Calculations on Cs$_3$Ge$_2$Br$_7$ (space group I4/mmm) with r²SCAN+rVV10 yield a nearest-neighbour bond length d(Ge–Br) of 2.74 Å and a nearest-neighbour bond length d(Cs–Br) of 3.58 Å. With r²SCAN, we obtain for PbV2O6 (space group Pnma) a shear modulus of 38.1 GPa, an E of 99.0 GPa, a Poisson's ratio ν of 0.30, a ρ of 5.89 g/cc, a bulk modulus (K) of 74.5 GPa and a universal anisotropy of 0.96. Measurements on PbV2O6 (Pnma) find a density of 5.88 g/cm³ and a bulk modulus of 86.1 GPa (synchrotron powder X-ray diffraction under pressure in neon). With r²SCAN, we obtain for CaSi on diamond(001) an interfacial energy of 3.94 J/m². Calculations on Zr$_3$InN (zirconium indium nitride) (space group Cmcm) with r²SCAN yield an average Bader volume of Zr of 16.8 Å3, an average Bader volume of In of 29.4 Å3 and an average Bader volume of N of 12.7 Å3. With PBEsol, we obtain for the Mg-Al-In compound MgAlIn$_2$ (space group I$\bar{4}$m2) (-3% biaxial strain in the (001) plane) (remark: without LO-TO splitting) an ω$_{max}$(Γ) of 213 1/cm. With r²SCAN, we obtain for the Co-Pd-Pt compound CoPd$_4$Pt$_4$ (space group I4/mmm) an enthalpy of formation of -0.1 eV/atom. With r²SCAN, we obtain for FrMn$_2$F$_6$ (francium manganese fluoride) (space group Fd$\bar{3}$m) a Curie point T$_c$ of 304 K, a magnetic ordering temperature in the mean-field approximation of 471 K, a paramagnetic Curie temperature θ$_p$ of 471 K and a magnon energy bandwidth of 78 meV. With r²SCAN, we obtain for the Fe-Rh-Pd compound Fe$_4$Rh$_3$Pd (space group P4/mmm) a Fe 3d PDOS at E$_F$ (states/eV/Fe atom) of 1.02, a Rh 4d PDOS at E$_F$ (states/eV/Rh atom) of 0.23 and a Pd 4d PDOS at E$_F$ (states/eV/Pd atom) of 0.42. Calculations on C$_{10}$H$_{13}$ClN$_2$O$_3$S (space group P2$_1$) with r²SCAN+rVV10 yield an average Bader volume of C of 9.6 Å3, an average Bader volume of H of 5.9 Å3, an average Bader volume of O of 17.6 Å3, an average Bader volume of N of 13.7 Å3, an average Bader volume of S of 5.6 Å3 and an average Bader volume of Cl of 31.0 Å3. With r²SCAN, we obtain for the Ba-Sr-Zn-Au compound Ba$_2$Sr$_2$ZnAu (space group P$\bar{4}$m2) a ρ of 4.811 g/cc, a mean nearest-neighbour distance of 3.355 Å, a lattice parameter along the a axis of 5.583 Å, a cell length c of 7.889 Å, an average distance from Sr to its 4 nearest neighbors of 3.420 Å and an average distance from Ba to its 4 nearest neighbors of 3.418 Å. With r²SCAN, we obtain for YbCrSb3 (space group Pbcm) a magnetic moment of 0.0 μ_B/atom. With r²SCAN, we obtain for Y$_3$Fe$_7$Si$_2$ (yttrium iron silicide) (space group R$\bar{3}$m) an avg. Bader charge (Y) of 1.52 e, an avg. Bader charge (Fe) of -0.48 e and an avg. Bader charge (Si) of -0.59 e. With r²SCAN, we obtain for ordered SrMg$_{0.5}$Zn$_{1.5}$ (space group Fmmm) an electric field gradient (EFG) V$_{zz}$ at magnesium nuclei of 1.80 ×10²¹ V/m², an asymmetry parameter of the electric field gradient at Mg of 0.05, an absolute value of eQV_zz/h at the magnesium nucleus of 8.68 MHz and a highest zero-field quadrupole resonance frequency of the Mg nuclei of 2.60 MHz. Calculations on a neutral V interstitial in TiVSn2S8 (space group C2/m) (24-atom cell, from the pure elements) with PBEsol yield an E$_f$ of -1.1 eV. Calculations on cubic BaF$_2$(111) grown on trigonal BaMg$_2$P$_2$(0001) with r²SCAN+rVV10 yield an ideal work of separation of 1.25 J/m², a minimum atom–atom distance between film and substrate of 1.97 Å and an interfacial dipole energy of -1.22 eV. With SCAN, we obtain for GaAlN2 (space group R3m) (+2% biaxial strain in the (0001) plane) a volume per atom of 11 Å³/atom. Calculations on Cu$_2$MgSiSe$_3$S (space group Cm) with r²SCAN yield a n for E ∥ (θ = 84° from z, φ = 180° from x) of 2.567, a refractive index for light polarized along the b axis of 2.600 and a n for E ∥ (θ = 6° from z, φ = 0° from x) of 2.703. Calculations on tetragonal Zr$_2$Fe with r²SCAN yield an electric field gradient (EFG) V$_{zz}$ at zirconium nuclei of -9.21 ×10²¹ V/m², an asymmetry parameter of the electric field gradient at Zr of 0.27, an absolute value of eQV_zz/h at the zirconium nucleus of 39.2 MHz, a highest zero-field quadrupole resonance frequency of the Zr nuclei of 11.6 MHz, an electric field gradient (EFG) V$_{zz}$ at iron nuclei of -3.23 ×10²¹ V/m² and an asymmetry parameter of the electric field gradient at Fe of 0.00. Calculations on Ta2VSi6 (space group C222) with r²SCAN yield a ratio of absorption cross-section to particle volume for a small sphere suspended in water at wavelengths of 400 to 700 nm of 7.3 μm²/μm³ and a ratio of absorption cross-section to particle volume for a small sphere suspended in water at wavelengths of 700 to 1350 nm of 3.3 μm²/μm³. With HSE06, we obtain for Mg$_3$BeZn$_2$S$_6$ (magnesium beryllium zinc sulfide) (space group Cm) a calculated band gap of 4.3 eV. With r²SCAN, we obtain for SrAu2GaAl (space group P4/nmm) an electronic density of states at the Fermi level N(E$_F$) of 0.46 per eV per atom. Calculations on the (100) surface plane of Pd-Au compound Pd$_7$Au$_3$ (space group C2/m) with r²SCAN yield a workfunction of 5.0 eV. With r²SCAN+U, we obtain for Fe10O9F11 (space group Pm) a distance to the convex hull of 25 meV per atom and a ρ of 4.53 g/cc. Calculations on Y$_5$N$_4$ (yttrium nitride) (space group R$\bar{3}$m) with rVV10 yield a D(E) averaged from about 0.2 eV below to about 0.2 eV above E$_F$ of 0.306 states/eV per atom.